DFT results

Within r2SCAN+rVV10 with HSE06 band edges, O_Se in silicon diselenide (No. 14) (site 4e at 0.16 0.03 0.2, in the growth that favours it most) is found to have a formation energy (charge 0, Fermi level at VBM) of 0.71 eV. Within r2SCAN, RuLa2Ge3 (No. 69) is found to have a L* of 74, an a* coordinate in CIELAB color space of -1, a color parameter b* of 3 and a CIELAB chroma of 3. Within r2SCAN, AlTi2HfN (No. 123) is found to have a shortest Ti–N distance of 2.04 Å, a shortest Hf–N distance of 2.24 Å and a shortest Hf–Al distance of 2.89 Å. Within PBEsol+DMFT, Mo_Ru in AlCuRu (No. 216) (12.5% Mo) is found to have a maximum dynamically screened moment of a d shell in the paramagnetic state of 0.491 μ_B and a largest unscreened (instantaneous) d-shell local moment of 1.893 μ_B. Experimentally, unstrained Pb3O4 (minium, P42/mbc) has a highest zone-centre phonon of 548 cm⁻¹ (powder, 295 K, micro-Raman). Pb3O4 (Pbam) (+1.5% biaxial strain in the (100) plane, other dimensions held) was studied in r2SCAN (remark: without LO-TO splitting), where its top zone-centre optical mode equals 506 1/cm. Within r2SCAN+U, WFe2Ba3O9 (No. 164) is found to have a centroid of the Ba-projected phonon DOS of 115 1/cm, a centroid of the Fe-projected phonon DOS of 231 1/cm, a centroid of the W-projected phonon DOS of 196 1/cm and a centroid of the O-projected phonon DOS of 396 1/cm. Within r2SCAN, NbSb3O8 (No. 7) (at 600 K) is found to have a median MFP of heat-carrying phonons of 4.5 nm, a v_median of heat-carrying phonons of 2.3 km/s and a median lifetime of heat-carrying phonons of 2.1 ps. kukharenkoite-(La) (Ba2LaC3O9F) was studied in r2SCAN, where its C11 equals 137 GPa, its C12 equals 35.5 GPa, its C13 equals 47.3 GPa, its C22 equals 142 GPa, its C23 equals 51.4 GPa and its C33 equals 97.5 GPa.